Simulation summary

Within r2SCAN meta-GGA, rocksalt LaS (Fm-3m, cubic) ((001) in-plane biaxial strain of -1%) is found to have a calculated E_gap of 0.0 eV. When unstrained LaS (Fm-3m) is measured, the band gap is 0 eV (a metal, no gap).
Within r2SCAN meta-GGA, FeLu3N4 (Pmmm, orthorhombic) is found to have a mean atomic volume of 12 Å^3/atom.
The (112) surface of D022 Ni3V (NSP calculation) was studied in DFT (PBE), where its work function Φ equals 5.0 eV.
Within DFT (PBEsol), ordered Ta0.5Nb0.5N (P-6m2, hexagonal) is found to have a min. optical phonon freq. at Γ (imag. as negative) of 183.4 1/cm.
Within r2SCAN meta-GGA, AgF5Rb (P2_1, monoclinic) is found to have a formation enthalpy of -1.7 eV atom⁻¹.
Within r2SCAN meta-GGA, Ni3S2Y2 (R-3m, rhombohedral) (at the lattice parameters of Ni3In2S2) is found to have a room-temperature resistivity of 25 micro-ohm cm.
PPdSr (P-6m2, hexagonal) was studied in r2SCAN meta-GGA, where its calculated density equals 5.65 g/cm³, its formation energy ΔEcp relative to the most competing phases equals -50 meV per atom, its cohesive energy (E_coh) equals 4.21 eV atom⁻¹ and its Fermi-level density of states equals 0.42 per eV per atom.
Cu2As (P4/nmm) was studied in r2SCAN meta-GGA, where its calculated E_gap equals 0.0 eV.
CaCs2F4 (I4/mmm, tetragonal) was studied in HSE06 hybrid DFT, where its calculated E_gap equals 8.3 eV.
Within r2SCAN meta-GGA, HgPb7Pd4 (P-43m, cubic) is found to have a mean atomic volume of 25 Å^3/atom.
ordered Ba0.2Sr0.8O (I4/mmm, tetragonal) was studied in r2SCAN+rVV10, where its formation enthalpy equals -3.0 eV atom⁻¹.
Within r2SCAN+rVV10, Li2PtTe (Cmcm, orthorhombic) is found to have a net magnetization of 0.0 μ_B/atom.
Cs2TlHgBr4Cl2 (I4/mmm) was studied in r2SCAN+rVV10, where its net magnetization equals 0.0 μ_B/atom.
Within DFT (PBEsol), C2MoV (R-3m, rhombohedral) is found to have a formation enthalpy of -0.2 eV atom⁻¹.
Within r2SCAN meta-GGA, MoTi2 (P-3m1, trigonal) is found to have a calculated density of 6.53 g/cm³, a formation energy ΔEcp relative to the most competing phases of 14 meV per atom, a cohesive energy (E_coh) of 5.07 eV atom⁻¹ and a Fermi-level density of states of 1.10 per eV per atom.
Within r2SCAN meta-GGA, Nb2TaC3 (P-3m1) is found to have a mean atomic volume of 11 Å^3/atom.
Within r2SCAN meta-GGA, Cu2FeGeSe4 (I-42m) is found to have a calculated density of 5.48 g/cm³, a formation energy ΔEcp relative to the most competing phases of 5 meV per atom and a cohesive energy (E_coh) of 3.63 eV atom⁻¹. In experiments on it, the density is 5.47 g/cm³ (tetragonal, calculated from X-ray cell).
A Bi_{Zr} center in tetragonal O2Zr (1 out of 8) was studied in DFT (PBE), where its total spin moment ms of the cell equals 0.999 Bohr magnetons and its largest local spin magnetic moment μ_spin equals 0.169 Bohr magnetons.
Within r2SCAN meta-GGA, BaMn2P2 (I4/mmm, tetragonal) is found to have a calculated density of 4.82 g/cm³, a formation energy ΔEcp relative to the most competing phases of -225 meV per atom and a cohesive energy (E_coh) of 4.10 eV atom⁻¹.
Cs2ZrSeCl4 (Immm) was studied in r2SCAN meta-GGA, where its high-frequency dielectric constant ε∞ equals 2.86, its lowest optical phonon frequency equals 35 1/cm, its wavenumber of the highest vibrational mode at the Brillouin zone center with TO–LO splitting equals 317 1/cm, its refractive index for light polarised along the slowest principal axis equals 1.75 and its largest principal Born effective charge of Zr equals 4.92 e.
B3V2 (Cmcm, orthorhombic) was studied in DFT (PBE), where its formation enthalpy equals -0.8 eV atom⁻¹. Measurements on B3V2 (Cmcm) find a formation enthalpy of -82.5 kcal/mol (298 K).
Within r2SCAN meta-GGA, hexagonal Na3Sb (P63/mmc) (+2% biaxial strain in the (0001) plane, other dimensions held) is found to have a calculated E_gap of 0.9 eV. As measured, unstrained Na3Sb (α, P63/mmc) has a band gap of 1.1 eV.
Within PET-OMat-S (machine-learned potential), AuBiIn (F-43m, cubic) is found to have an elastic tensor component C11 of 63.22 GPa, an elastic tensor component C12 of 61.72 GPa and an elastic tensor component C44 of -4.57 GPa.
Within r2SCAN meta-GGA, Ca3Ge2Li2Te6 (R-3m, rhombohedral) is found to have a high-frequency dielectric constant ε∞ of 9.37.